DFT results

AuBaAs (space group #187)
functional: GGA-PBEsol
frequency of the lowest Γ-point optical mode (negative values denote imaginary frequencies): 66.06 cm⁻¹

NiAs-type SnCu, under 2 GPa pressure
functional: GGA-PBEsol
frequency of the lowest Γ-point optical mode (negative values denote imaginary frequencies): 121.3 cm⁻¹
basal-plane ρ$_{e}$-ph at 300 K: 4.737 μΩ·cm
c-axis ρ$_{e}$-ph at 300 K: 6.267 μΩ·cm
electron-phonon coupling parameter: 0.305
electron mean free path at 300 K: 18.05 nm

α-KHF$_{2}$ (space group #140), under 16 GPa pressure
functional: GGA-PBEsol
frequency of the lowest Γ-point optical mode (negative values denote imaginary frequencies): 44.98 cm⁻¹

half-Heusler ScNiSb (space group #216), ε_[001] = -1.2%, uniaxial
functional: GGA-PBEsol
frequency of the lowest Γ-point optical mode (negative values denote imaginary frequencies): 205.5 cm⁻¹
average κ$_{L}$ at 300 K: 15.49 W/(m K)
κ$_{L}$ perpendicular to c at 300 K: 15.27 W/(m K)
lattice thermal conductivity κ$_{L}$ along c at 300 K: 15.94 W/(m K)
κ$_{l}$,avg (300 K, no isotope scattering): 16.00 W/(m K)
experiment: unstrained ScNiSb (F-43m): thermal conductivity 8.1 W/(m K) (295 K, measured total)

hexagonal PtSn, under 6 GPa pressure
functional: optB88-vdW
frequency of the lowest Γ-point optical mode (negative values denote imaginary frequencies): 76.34 cm⁻¹

RhPtTi$_{2}$ (space group #123)
functional: PET-OMat-S (machine-learned potential)
frequency of the lowest Γ-point optical mode (negative values denote imaginary frequencies): 97.92 cm⁻¹

hcp Mg, biaxial ε$_{∥}$ = +1.5%, (10-10) plane
functional: GGA-PBEsol
frequency of the lowest Γ-point optical mode (negative values denote imaginary frequencies): 117.5 cm⁻¹
electron-phonon coupling parameter: 0.249
electron mean free path at 300 K: 25.78 nm
experiment: unstrained Mg (P63/mmc): electron–phonon coupling constant 0.35

rock salt YS (space group #225), ε_[110] = -1%, uniaxial
functional: GGA-PBEsol
frequency of the lowest Γ-point optical mode (negative values denote imaginary frequencies): 298.0 cm⁻¹
electron-phonon coupling parameter: 0.602
electron mean free path at 300 K: 5.204 nm

BInN$_{2}$ (space group #122)
functional: GGA-PBEsol
frequency of the lowest Γ-point optical mode (negative values denote imaginary frequencies): 180.0 cm⁻¹
mean high-frequency relative permittivity: 7.061
average κ$_{L}$ at 300 K: 26.86 W/(m K)
κ$_{L}$ perpendicular to c at 300 K: 29.63 W/(m K)
κ$_{l}$,avg (300 K, no isotope scattering): 27.13 W/(m K)
static refractive index n(0) averaged over directions: 2.657

HgZnAs (space group #216)
functional: GGA-PBEsol
frequency of the lowest Γ-point optical mode (negative values denote imaginary frequencies): 71.06 cm⁻¹

cubic ReO$_{3}$ (space group #221), -2.25% strain along [110], no Poisson relaxation
functional: PET-OMAD-S (machine-learned potential)
frequency of the lowest Γ-point optical mode (negative values denote imaginary frequencies): 346.5 cm⁻¹

hexagonal NbB$_{2}$, ε_[0001] = +1%, uniaxial
functional: r²SCAN
frequency of the lowest Γ-point optical mode (negative values denote imaginary frequencies): 418.5 cm⁻¹
basal-plane ρ$_{e}$-ph at 300 K: 10.15 μΩ·cm
c-axis ρ$_{e}$-ph at 300 K: 10.44 μΩ·cm
electron-phonon coupling parameter: 0.826
electron mean free path at 300 K: 6.303 nm
experiment: unstrained NbB2 (C32, hexagonal, P6/mmm): resistivity 12 μΩ cm; unstrained NbB2 (P6/mmm): electron–phonon coupling constant 0.36 (polycrystal, by McMillan's formula, McMillan formula from calorimetric Tc and Debye temperature); unstrained NbB2 (hexagonal, P6/mmm): resistivity 32 μΩ cm